DFT results

1. Ta2O5(100) (B-type pentoxide structure)–Ir(111) interface: r²SCAN+rVV10 (remark: this method failed a lab check: a work of adhesion's change between two substrates) work of separation 1.06 J/m², work of adhesion (at most twice the metal's surface energy) 1.06 J/m², contact angle 129 degrees
2. monoclinic PbAc2NiO6 (No. 12): r²SCAN+U nearest neighbours (Ni–O) 2.06 Å, nearest neighbours (Pb–O) 2.16 Å, nearest neighbours (Ac–O) 2.49 Å
3. amorphous Hf76Si17Al7 oxynitride with 50% N: r²SCAN+rVV10 (remark: a learned potential made the glass; this method failed its lab check; its conductivities tend to be low) Allen-Feldman thermal conductivity (600 K) 0.907 W/(m K)
4. hexagonal TaIr3 (No. 194), no spin: r²SCAN volume 14.8 Å³/atom; vs experimental value: TaIr3 (Pm-3m): volume 14.70 Å³/atom (diffraction)
5. orthorhombic HgZn3Se4 (No. 31): r²SCAN+rVV10 shear modulus 24 GPa, Young's modulus 64 GPa
6. NaTiF4 (Pbcn), at 300 K: r²SCAN+U median speed (heat carriers along the best direction) 2.4 km/s, median lifetime (heat carriers along the best direction) 2.7 ps
7. triclinic C13H14N2O6 (No. 1): r²SCAN+rVV10 nearest neighbours (H–O) 0.98 Å, nearest neighbours (H–N) 1.03 Å, nearest neighbours (C–H) 1.08 Å, nearest neighbours (C–O) 1.22 Å, nearest neighbours (N–N) 1.29 Å, nearest neighbours (C–N) 1.33 Å
8. SrIn2P2 (R-3m): PET-OMat-S+D3(BJ) (machine-learned potential) lowest optical phonon at the zone centre (negative if imaginary) 52.78 cm⁻¹, mean lattice thermal conductivity at 300 K 8.209 W/(m K), lattice thermal conductivity across the c axis at 300 K 8.639 W/(m K), lattice thermal conductivity along the c axis at 300 K 7.347 W/(m K), mean lattice thermal conductivity at 300 K with a single isotope of each element 8.237 W/(m K)
9. trigonal Sb5Te4 (No. 164): r²SCAN spin polarisation of the current, negative for the minority spin 0.00 %, lowest plasma frequency of any direction 3.07 eV, highest plasma frequency of any direction 4.41 eV, resistivity times mean free path 21.9 10⁻¹⁶ Ω m², resistivity times mean free path, along the best axis 18.5 10⁻¹⁶ Ω m², resistivity times mean free path, along the worst axis 34.4 10⁻¹⁶ Ω m²
10. monoclinic Rb2PdSeS (No. 12): PBEsol bulk modulus 32 GPa
11. Pt3Sb (I4/mmm): HSE06 + spin-orbit coupling undoped Seebeck coefficient (a, 300 K) -10 μV/K, undoped Seebeck coefficient (a, 600 K) -13 μV/K, undoped Seebeck coefficient (a, 900 K) -10 μV/K, undoped Seebeck coefficient (c, 300 K) 28 μV/K, undoped Seebeck coefficient (c, 600 K) 41 μV/K, undoped Seebeck coefficient (c, 900 K) 48 μV/K
12. trigonal RbLaPuBr6 (No. 163): r²SCAN+rVV10 net moment 0.67 μB/atom
13. AgMg2AlTe4 (I-42m): r²SCAN+rVV10 rms displacement along one axis at 0 K (Ag) 0.054 Å, rms displacement along one axis at 0 K (Mg) 0.064 Å, rms displacement along one axis at 0 K (Al) 0.055 Å, rms displacement along one axis at 0 K (Te) 0.043 Å
14. monoclinic TiNiCu2 (No. 11), +0.5% biaxial strain in the (001) plane: HSE06 calculated band gap 0.00 eV
15. monoclinic Bi4V2O11 (No. 5): r²SCAN electron mass (along b) 1.4 m_e, electron mass (along a) 42 m_e
16. orthorhombic HgGe5Si2SbAs (No. 44), gap: HSE06, wavelength: 365, period: 100, width: 30, height: 100: Meep, on r²SCAN wire-grid extinction ratio at 365 nm 32.3 dB, wire-grid transmittance at 365 nm 71 %
17. Y2ScZn6Al6 (Fmmm): r²SCAN elastic Debye temperature 436.0 K
18. rock-salt CdS (Fm-3m), +0.5% uniaxial strain along [111]: r²SCAN calculated band gap 0.72 eV; vs experimental value: unstrained CdS (β): band gap 2.5 eV (single crystal)
19. monoclinic FeV2O6 (No. 12): r²SCAN+U largest spin moment within a sphere 3.37 μB
20. hexagonal Sc6AgTe2 (No. 189): r²SCAN field gradient Vzz (Ag) 11.6 ×10²¹ V/m², field gradient's asymmetry (Ag) 0.00, field gradient Vzz (Te) -7.91 ×10²¹ V/m², field gradient's asymmetry (Te) 0.00
21. FePt2Ni2 (R3m), (11-20) surface, 9.3 Å film: r²SCAN density of states within about 0.2 eV of the Fermi level 0.782 states/eV per atom, spin polarisation near the Fermi level -47.34 %, largest spin moment on one atom 3.292 μB
22. P3121 Se(10-10) covered by Im-3m Ta(110): r²SCAN+rVV10 with HSE06 band edges (remark: this method failed a lab check: a barrier's change between two metals on one substrate) electron barrier 1.12 eV, hole barrier 0.453 eV
23. monoclinic In3N2As (No. 8), neutral In-site vacancy (V_{In}) (site 4 of 6), 36-atom cell: HSE06 density of states within about 0.4 eV of the Fermi level 0.193 states/eV per atom
24. tetragonal Ca3Mg2Al (No. 123): r²SCAN interband ε2 (3 eV) 6.7, interband ε2 (5 eV) 2.4